crystal  space group  case  theory  calculated Eg [eV]  measured
InKSe2  No. 119  same cell size and shape as KInS2  r²SCANh  2.28  InKSe2 (C2/c): optical gap = 2.71 eV (at an unstated temperature, from a Tauc plot of absorption, on a film)